When trigonal Br6 Ca1 La1 Na1 [P3] (-2.25% biaxial strain parallel to (11$\bar{2}$0)) is calculated with GGA-PBEsol, the lowest Γ-point phonon frequency excluding acoustic modes (imaginary reported as negative) is 41.11 cm-1, the relative permittivity ε$_{r}$ (electronic contribution, averaged over directions) is 4.340 and the static refractive index n(0) averaged over directions is 2.083. When hole-type charge carriers in monoclinic As2 La1 P1 [Pm] is calculated with HSE06 + SOC, the (PF/τ)_max (300 K) is 18 ×10¹⁰ W/(m K² s), the (PF/τ)_max (600 K) is 51 ×10¹⁰ W/(m K² s) and the (PF/τ)_max (900 K) is 79 ×10¹⁰ W/(m K² s). We ran r2SCAN + SOC on monoclinic Ba1 F8 Na2 Th1 [C2] and found that its spin splitting of the valence band is 25 meV, its spin-splitting coefficient α$_{VB}$ is 0.14 eV Å, its spin splitting of the conduction band is 0.00 meV and its coefficient α of the linear-in-k spin splitting in the conduction band is 0.09 eV Å. When tetragonal InGaSb$_{2}$(100) [zincblende (110)] on a tetragonal Cu$_{2}$HgGeS$_{4}$(110) substrate is calculated with r2SCAN+rVV10 with HSE06 band edges, the valence band offset E$_{v}$(InGaSb$_{2}$) − E$_{v}$(Cu$_{2}$HgGeS$_{4}$) is 0.58 eV and the conduction band offset E$_{c}$(InGaSb$_{2}$) − E$_{c}$(Cu$_{2}$HgGeS$_{4}$) is -0.39 eV. We ran r²SCAN on orthorhombic Nb1 Ni1 P2(1 0 1) [Pnma] (NiP-terminated, with Ni beneath) and found that its average surface stress (f$_{xx}$ + f$_{yy}$)/2 (positive in tension) is 1.8 N/m. When C22H16N2O14 [P-1] is calculated with r2SCAN+rVV10, the nitrogen 2p occupation number per atom is 2.2 and the centre of gravity of the occupied N 2p states with respect to the top of the valence band is -6.74 eV. When a C dopant on an O site in A-type dysprosium oxide (Wyckoff position 1a (0, 0, 0)) is calculated with HSE06 (remark: further charges may be stable; 4f levels left out), the (0/-) CTL above the VBM is 2.76 eV, the (0/-) CTL below the CBM is 2.99 eV, the (-/2-) CTL above the VBM is 3.53 eV and the (-/2-) CTL below the CBM is 2.22 eV. When an In dopant on a Si site in monoclinic Ir3 Si5 [P2$_{1}$/c] (Wyckoff 4e, fractional coordinates (0.45, 0.22, 0.31), defect formation energy minimized over allowed chemical potentials) is calculated with r2SCAN with HSE06 band edges, the E$_{form}$ at the VBM (q = 0) is 1.33 eV and the E$_{form}$ at the VBM (q = -1) is 1.35 eV. We ran r2SCAN+U on Li2MnV(PO4)2F2 [P-1] and found that its lithium electric field gradient (V$_{zz}$) is 0.128 ×10²¹ V/m², its η$_{Q}$(Li) is 0.31, its abs(C$_{Q}$) for Li is 0.124 MHz, its highest Li NQR frequency is 0.063 MHz, its manganese electric field gradient (V$_{zz}$) is -2.57 ×10²¹ V/m² and its η$_{Q}$(Mn) is 0.85. We ran r²SCAN on monoclinic Co2 Si7 Zr3 [P2/m] and found that its ε$_{1}$ at 633 nm is -1.5 and its imaginary part of the relative permittivity at 633 nm is 27. We ran r²SCAN on cubic Ir3 La3 Sb4 [I$\bar{4}$3d] and found that its wavelength of the dip in reflectivity is 610 nm and its dip reflectivity R$_{dip}$ is 33 %. We ran HSE06 on monoclinic Bi1 S2 Sc1 [P2/c] and found that its calculated energy band gap is 0.00 eV. We ran r²SCAN on monoclinic Ge2 Hf1 N5 Y1 [P2$_{1}$/c] and found that its ΔE$_{f}$ is -0.95 eV/atom. When cubic Al1 Hf1 Pd1 Rh1 [F$\bar{4}$3m] is calculated with r²SCAN, the 450 nm reflectance is 35 %, the 550 nm reflectance is 34 %, the 633 nm reflectance is 37 % and the 650 nm reflectance is 39 %. When Bi5O7(NO3) [P21/c] is calculated with r²SCAN, the oxygen 2p occupation number per atom is 4.9 and the centre of gravity of the occupied O 2p states with respect to the top of the valence band is -2.49 eV. When the a-HfO$_{2}$–largely disordered BaTi interface, interfacial oxygen 2 nm⁻² is calculated with r2SCAN with HSE06 band edges (remark: a learned potential made the glass; doubtful), the Schottky barrier to the valence band is 4.614 eV. We ran PBEsol+DMFT at 600 K with a fixed double counting on tetragonal Cr2 Ge2 Ti1 Zr1 [P4/nmm] and found that its proportion of states on the magnetic ions at the poorer edge of the DMFT band gap, defined as 0 if the gap is absent or set by a broad band is 0.00 %. We ran r²SCAN on the (001) surface of SrPt3Ga6 [P21/m] and found that its E$_{surf}$ is 0.91 J/m^2. We ran r²SCAN on hexagonal Ge3 Sc5 [P6$_{3}$/mcm] (calculated at 600 K) and found that its median mean free path of heat-carrying phonons is 17 nm, its median speed of heat-carrying phonons is 3.4 km/s and its median τ$_{ph}$ (heat carriers) is 4.5 ps. When tetragonal Au1 K1 S2 [P4/mbm] is calculated with r2SCAN+rVV10, the net spin moment is 0.00 μB/atom. We ran r²SCAN on monoclinic Al1 In1 Mg1 [C2/m] and found that its ε$_{2}$^inter(3 eV) is 4.6 and its ε$_{2}$^inter(5 eV) is 1.6. We ran r²SCAN on monoclinic Br3 F1 H1 Na5 [Cm] (remark: doubtful) and found that its direction-averaged hole mass m$_{h}$ (harmonic mean) is 4.190 mₑ. We ran r²SCAN on orthorhombic Al1 Pt2 Y6 [Immm] and found that its DOS at E$_{F}$ is 0.74 per eV per atom. When hexagonal titanium disulfide [P6$_{3}$/mmc] is calculated with PET-OMAD-S (machine-learned potential) (remark: doubtful: it includes the strain energy of another functional's geometry), the ΔE$_{f}$ is -1.21 eV/atom. Experiment gives TiS2 (P-3m1) a formation enthalpy of -407 kJ/mol (powder, thermochemical tables of Kubaschewski et al.).